DFT results

Compound; Symmetry; Case; Functional; Result; experiment
orthorhombic WSeTe; No. 44; atomically thin sheet, 1 ML; rev-vdW-DF2; surface ionization potential 5.00 eV; -
hexagonal magnesium diboride; -; at a pressure of 5 GPa; DFT-LDA; frequency of the lowest Γ-point optical mode (negative values denote imaginary frequencies) 367.3 1/cm; -
tetragonal TiHfCN; No. 123; biaxial ε_∥ = -1%, (001) plane; PET-OMat-S (machine-learned potential); frequency of the lowest Γ-point optical mode (negative values denote imaginary frequencies) 228.8 1/cm; -
tetragonal NiPdTe; No. 129; -; r2SCAN meta-GGA; "mass density 9.59 g/cm³; atomisation energy per atom 3.84 eV per atom; total density of states (TDOS) at E_F 0.72 per eV per atom"; -
Ba6Mn2PdTe3O18; P-3m1; -; HSE06 hybrid DFT; magnetic moment 0.00 μB/atom; -
alpha-lithium aluminium oxide; No. 166; -1.5% uniaxial strain parallel to [0001]; DFT (PBEsol); "lattice constant a 2.808 Å; lattice parameter c 13.98 Å; mass density 3.438 g/cm³; nearest-neighbor distance averaged over all atoms 1.958 Å; minimum distance from Li to its nearest neighbors 2.086 Å; longest Li bond length in the first coordination shell 2.086 Å"; "unstrained LiAlO2 (R-3m): a = 2.799, c = 14.18 Å; unstrained LiAlO2 (α, R-3m): density 3.401 g/cm³"
monoclinic RuVO5; No. 15; u: 7.0, j: 0.8, double counting: following, kelvin: 600; PBEsol+DMFT at 600 K with U = 7 eV and J = 0.8 eV, paramagnetic; "DMFT spectral gap in the paramagnetic state 0.0 eV; largest long-lived local moment of the paramagnet along a single axis from dynamical mean-field theory 2.1 Bohr magnetons; maximum root-mean-square z component of the instantaneous local moment in DMFT 2.48 Bohr magnetons"; -
PtRhSI5; P-1; -; HSE06 hybrid DFT; calculated band gap 1.04 eV; -
rock-salt SrS; Fm-3m; -0.5% uniaxial strain along [001]; DFT (PBE); "harmonic average of the effective mass of holes over crystal directions 0.519 m₀; E(ε) − E(0) 0.222 meV per atom; tension-positive uniaxial stress -0.531 GPa"; -
tetragonal TiMo3; No. 123; -; DFT (PBEsol); "frequency of the lowest Γ-point optical mode (negative values denote imaginary frequencies) 187.3 1/cm; 300 K lattice-scattering resistivity in the basal plane 6.966 uOhm cm; e-ph resistivity at 300 K (I ∥ c) 6.753 uOhm cm; λ_e-ph 0.376; 300 K electron mean free path 10.05 nm"; -
WPt; P4/mmm; -; r2SCAN meta-GGA; V/N 15.3 Å3/atom; -
orthorhombic iron tribromide; No. 58; -; r²SCAN+U+rVV10; magnetic moment 0.00 μB/atom; -
tetragonal zirconium silicon telluride; No. 129; -; DFT (PBEsol); bulk modulus B_0 74 GPa; bulk modulus 40.9 GPa (single crystal, high-pressure single-crystal X-ray diffraction)
cubic diamond (carbon); -; uniaxial strain ∥ [001]: +1.6%, transverse dimensions constant; PET-OMAD-S (machine-learned potential); frequency of the lowest Γ-point optical mode (negative values denote imaginary frequencies) 1253 1/cm; -
Bi2CdTa2O9; I4/mmm; -; HSE06 hybrid DFT; calculated smallest direct gap 3.60 eV; -
InGaN2; R3m; -; DFT (PBEsol); "frequency of the lowest Γ-point optical mode (negative values denote imaginary frequencies) 102.9 1/cm; κ_l,avg (300 K) 70.81 W/m·K; in-plane (⊥ c) lattice thermal conductivity at 300 K 75.47 W/m·K; phonon thermal conductivity along the c-axis at 300 K 61.48 W/m·K; mean phonon thermal conductivity κ_ph at 300 K, excluding phonon-isotope scattering 74.38 W/m·K"; -
ceria (CeO2); Fm-3m; at 2.5 GPa; DFT-LDA; V/N 12.7 Å3/atom; CeO2 (Fm-3m) at ambient pressure: volume 13.18 Å³/atom (298 K, diffraction)
rhombohedral Zr2GeTe2; No. 166; -; r2SCAN meta-GGA; intrinsic resistivity at 300 K 26.6 uOhm cm; -
tetragonal TiGe3; No. 139; fixed TiGa3 cell; DFT (PBEsol); "DOS within ~0.2 eV of E_F 0.562 states/eV per atom; mean Fermi speed 4.614 10⁵ m/s; polarization-averaged intraband plasma energy 5.806 eV; in-plane Drude plasma frequency 6.131 eV; intraband plasma energy for polarisation parallel to the c axis 5.093 eV; ρ × λ (directional average) 9.256 10⁻¹⁶ Ω m²"; -
Cu2ReBr6; -; atomically thin sheet; HSE06 hybrid DFT; maximum spin magnetic moment on a single atom 2.626 Bohr magnetons; -
tetragonal IrPtCoAl3; No. 99; -; DFT (PBEsol); V/N 13.0 Å3/atom; -
orthorhombic K3WOHS4; No. 31; -; HSE06 hybrid DFT; calculated smallest direct gap 3.27 eV; -
tetragonal Li2SnBi; No. 123; -; r²SCAN+rVV10, for the best-conducting or the mean polarisation; E_pl of the lowest plasmon mode (best-conducting or average polarization) 13.30 eV; -
rock-salt manganous oxide; -; -; r²SCAN+U; "maximum local magnetic moment 4.25 Bohr magnetons; μ_0M_s 0.00 T; lowest energy among non-FM spin configurations, referenced to FM -71 meV per magnetic atom"; ordered moment 4.58 μB (for Mn)